Computed values

- wolframite InNbO4: PBEsol mean linear thermal expansion coefficient at 300 K 4.187 10⁻⁶/K, mean Grüneisen parameter at 300 K 0.829, heat capacity at constant pressure at 300 K 115.08 J/(mol K), entropy at 298.15 K 114.48 J/(mol K)
- MgZrN2 (space group R-3m): r²SCAN mean linear thermal expansion coefficient at 300 K 8.979 10⁻⁶/K, mean Grüneisen parameter at 300 K 1.854, heat capacity at constant pressure at 300 K 77.20 J/(mol K), entropy at 298.15 K 66.56 J/(mol K)
- chalcopyrite CdGeP2: r²SCAN mean linear thermal expansion coefficient at 300 K 5.448 10⁻⁶/K, mean Grüneisen parameter at 300 K 0.738, heat capacity at constant pressure at 300 K 89.24 J/(mol K), entropy at 298.15 K 119.56 J/(mol K); vs expt.: linear thermal expansion coefficient = 3.2 10⁻⁶/K (300 K), standard entropy = 135.6 J/(mol K)
- CsCl-type NiAl: PET-OMAD-S (machine-learned potential) mean linear thermal expansion coefficient at 300 K 14.28 10⁻⁶/K, mean Grüneisen parameter at 300 K 2.106, heat capacity at constant pressure at 300 K 45.96 J/(mol K), entropy at 298.15 K 52.82 J/(mol K); vs expt.: linear thermal expansion coefficient = 15.1 10⁻⁶/K (B2 (CsCl type)), heat capacity = 45.9 J/(mol K) (300 K), standard entropy = 54.1 J/(mol K) (cubic, 298 K)